DFT results

ZrTaN2 in P4/mmm, (001) surface by r2SCAN+rVV10 -> specific surface energy 1.81 J m⁻²
K2C2O4·H2O in C2/c by r2SCAN meta-GGA -> O 2p orbital occupancy per atom 4.8, DOS-weighted average of E − E_VBM over occupied O 2p states -3.07 eV
Nb2MnO6 in C2/m by r2SCAN meta-GGA -> mean atomic volume 12.7 A^3/atom; vs observed: Nb2MnO6 (Pbcn): volume 11.73 Å³/atom (diffraction)
CuZr2Y in Immm by r2SCAN meta-GGA -> small-sphere absorption in water over the 400–700 nm range 17 μm²/μm³, small-sphere absorption in water over the 700–1350 nm range 4.9 μm²/μm³
monoclinic Ga2O3, Al–Li complex (Al_{Ga}–Li_{Ga}) by PBE0 -> binding energy Eb ((Al_{Ga}-Li_{Ga})[+] from Al_{Ga}[0] + Li_{Ga}[+], positive if bound) 0.06 eV, binding energy Eb ((Al_{Ga}-Li_{Ga})[0] from Al_{Ga}[0] + Li_{Ga}[0], positive if bound) -0.02 eV, binding energy Eb ((Al_{Ga}-Li_{Ga})[−] from Al_{Ga}[0] + Li_{Ga}[−], positive if bound) -0.01 eV, binding energy Eb ((Al_{Ga}-Li_{Ga})[2−] from Al_{Ga}[0] + Li_{Ga}[2−], positive if bound) 0.03 eV
NH4Zn(NH3)PO4 in P21/c by r2SCAN+rVV10 -> elastic stiffness C46 -1.6 GPa
Ca2SiB2O7 in P-421m by r2SCAN meta-GGA -> principal EFG component Vzz at the Ca site 2.37 ×10²¹ V/m², Ca quadrupolar asymmetry parameter ηQ 0.71, Ca NQCC (absolute value) 2.34 MHz, frequency of the uppermost Ca NQR line 0.475 MHz, principal EFG component Vzz at the Si site 2.62 ×10²¹ V/m², Si quadrupolar asymmetry parameter ηQ 0.00
GaP(001) with a V2AlC overlayer by r2SCAN meta-GGA -> specific interface energy γi 0.81 J m⁻²
AgPt4Pd7 in P-3m1 by r2SCAN meta-GGA -> elastic stiffness C11 304 GPa, elastic stiffness C12 155 GPa, elastic stiffness C13 145 GPa, elastic stiffness C33 297 GPa, elastic stiffness C44 45.9 GPa, elastic stiffness C14 22.0 GPa
NiMg2La in Cmcm by r2SCAN meta-GGA -> resistivity–mean free path product along the worst axis 35.4 ×10⁻¹⁶ Ω m²
CdCl2-type NiCl2 by LAK -> calculated min. direct gap 3.10 eV; vs observed: band gap 4.7 eV (single crystal, 100 K, photoconductivity)
a-Hf0.9Al0.1O1.95 on GaN by r2SCAN with hybrid band edges (remark: a learned potential made the glass; this method failed a lab check: barrier for electrons) -> conduction band discontinuity (insulator relative to the semiconductor) 1.87 eV
CrB-type CoTh by PBEsol with spin–orbit coupling -> ωp (E ∥ a) 5.5 eV, plasma frequency along the b axis 3.7 eV, ωp (E ∥ c) 5.5 eV
Bi2AgCa in P4/nmm by r2SCAN+rVV10 -> plasma frequency ωp 4.64 eV, square root of the mean-square Fermi velocity 7.04 ×10⁵ m/s, interconnect figure of merit ρλ 17.3 ×10⁻¹⁶ Ω m², minimum unscreened plasma frequency 3.75 eV, ωp,max 5.03 eV, product of resistivity and electron mean free path along the most favourable axis 15.7 ×10⁻¹⁶ Ω m²
Cd2MgS3 in Cmc21 by Boltzmann equation in r2SCAN+rVV10 -> relative coherence contribution to the lattice thermal conductivity at room temperature (BTE, r2SCAN) 1.32 %, lattice thermal conductivity anisotropy ratio κ_max/κ_min at room temperature (BTE, r2SCAN) 1.23, r2SCAN BTE phonon thermal conductivity κph in the direction of poorest heat conduction at room temperature 5.64 W/m-K, r2SCAN BTE mode-averaged phonon linewidth normalized by frequency at room temperature 1.31 %, r2SCAN BTE lattice thermal conductivity at room temperature, averaged over x, y and z 6.24 W/m-K
Sc3IrPd2Sn3 in P-62m by r2SCAN meta-GGA -> average atomic basin volume of scandium from Bader analysis 11.5 Å^3, average atomic basin volume of iridium from Bader analysis 23.1 Å^3, average atomic basin volume of palladium from Bader analysis 24.9 Å^3, average atomic basin volume of tin from Bader analysis 22.2 Å^3